In the gas phase, Ru has an electron affinity of 1.05 eV as a free atom. Rh's electron affinity is 1.14 eV. The electron affinity of Pd is 0.56 eV. The measured electron affinity of Ag is 1.30 eV. The electron affinity of Cd is not positive, as its atom forms no stable anion. For In, the electron affinity is 0.38 eV.